Ag$_{2}$VO$_{2}$(AsO$_{4}$) (P$\bar{1}$, #2), $\mathrm{H_{i}}$ center by r2SCAN with HSE06 band edges => E$_{ZPL}$ (hole capture, initial charge 0) 2.09 eV, relaxation energy for hole capture in charge state 0 0.37 eV, mean phonon energy of the q → q + 1 hole-capture transition with q = 0 85 meV, classical hole capture barrier (q = 0) 2.03 eV, E$_{em}$ (radiative h⁺ capture, initial charge 0) 1.72 eV, emission FWHM at 300 K for hole capture in charge state 0 0.43 eV
FeB$_{4}$ (Immm, #71) by HSE06 => calculated energy band gap 0.0 eV; vs measured: FeB4 (Pnnm): band gap 0 eV (a metal, no gap)
Ge$_{3}$P$_{4}$ (P$\bar{4}$3m, #215) by PBEsol => cell volume per atom 20 Å^3/atom
IrIn$_{2}$ (Fm$\bar{3}$m, #225) by r2SCAN => bulk modulus K 121 GPa
Ca2Ir2Al (C2/c) by r2SCAN => 450 nm reflectance 44 %, 550 nm reflectance 44 %, 633 nm reflectance 46 %, 650 nm reflectance 46 %
NaAg$_{2}$ScCl$_{6}$ (R3, #146) by PBEsol => C$_{33}$ 42.27 GPa, C$_{44}$ 9.20 GPa, Poisson's ratio (Hill) 0.391, polycrystalline longitudinal elastic wave velocity v$_{l}$ 3.592 km s⁻¹, polycrystalline transverse sound velocity 1.517 km s⁻¹, elastic Debye temperature θ$_{D}$ 179.2 K
Cu1.5Au0.5O (Pn-3m), random alloy by HSE06 => calculated energy band gap 1.7 eV
MnRhPt6 (I4/mmm) by PBEsol => cell volume per atom 15 Å^3/atom
Y$_{2}$Ni$_{4}$ZnP$_{3}$ (P$\bar{4}$m2, #115) by r2SCAN => 450 nm reflectance 43 %, 550 nm reflectance 41 %, 633 nm reflectance 46 %, 650 nm reflectance 47 %
Ag$_{2}$NiO$_{3}$ (P$\bar{3}$m1, #164) by r2SCAN => average on-site plus induced spin moment μ$_{s}$ per Ag 0.59 μ_B, average on-site plus induced spin moment μ$_{s}$ per Ni 1.18 μ_B
InMoO3 (R32) by r2SCAN+U => maximum local magnetic moment 1.74 μ_B, magnetization 0.00 T, FM stabilisation energy against the most favourable competing order -86 meV per magnetic atom
Mn$_{6}$CoRu$_{5}$ (Immm, #71) by r2SCAN => average net Bader charge per Mn atom 0.66 e, average net Bader charge per Co atom -0.35 e, average net Bader charge per Ru atom -0.72 e
HgInAsSe (R3m) by r2SCAN+SOC (remark: The undoped crystal's own electrons and holes change the coefficient by 10 μV/K or more up to 10¹⁹ per cm³ at 300 K, up to 10¹⁹ at 600 K and up to 10²⁰ at 900 K, and the second set's often at heavier doping and lower temperature too. Those values, of which some even have their sign reversed, hang on the gap, and on giving electrons and holes the same relaxation time. r2SCAN can close a real gap) => Seebeck coefficient at zero doping and T = 300 K -70 μV K⁻¹, Seebeck coefficient at zero doping and T = 600 K -61 μV K⁻¹, Seebeck coefficient at zero doping and T = 900 K -52 μV K⁻¹
MgCdSi2As4 (I-4), P on Si's site, site 2d at 0 0.5 0.75 by r2SCAN with HSE06 band edges (remark: further charges may be stable) => charge-state transition level (−1/+1) referenced to the VBM 1.37 eV, charge-state transition level (−1/+1) under the CBM 0.51 eV
Ra$_{2}$SrSe$_{3}$ (P$\bar{3}$m1, #164), $\mathrm{Br_{Se}}$ center, site 1b, x/a = 0, y/b = 0, z/c = 0.5 by r2SCAN+rVV10 with HSE06 band edges => charge-state transition level (0/+1) referenced to the VBM 2.92 eV, charge-state transition level (0/+1) under the CBM 0.04 eV
ZnMnSnS$_{4}$ (Imma, #74) by r2SCAN => zinc 3d occupation number per atom 10, occupied Zn 3d band center relative to the Fermi level -7.36 eV, manganese 3d occupation number per atom 5.3, occupied Mn 3d band center relative to the Fermi level -2.94 eV, tin 5s occupation number per atom 1.2, occupied Sn 5s band center relative to the Fermi level -9.06 eV